Values from experiment

- CdCo3N (Pm-3m, 5 atoms per cell, powder XRD): conventional cell volume (measured) 56.71 Å³
- KDyS2 (α-NaFeO2 type, R-3m, hexagonal axes, 12 atoms per cell, X-ray diffraction): conventional cell volume (measured) 307 Å³
- La3GaBr3 (Pm-3m, Z = 1, diffraction): conventional cell volume (measured) 224.2 Å³
- SrO (cubic, Fm-3m, 8 atoms per cell): conventional cell volume (measured) 137.1 Å³
- Li2CaSiO4 (tetragonal I-42m, I-42m, Z = 2): conventional cell volume (measured) 165.2 Å³
- Ba7B4S13 (C2/c, 96 atoms per cell, diffraction): conventional cell volume (measured) 2480 Å³
- CrGaSe3 (Pnma, 20 atoms per cell, diffraction): conventional cell volume (measured) 468.2 Å³
- SbPd2 (Cmc21, 24 atoms per cell, X-ray diffraction): conventional cell volume (measured) 404.2 Å³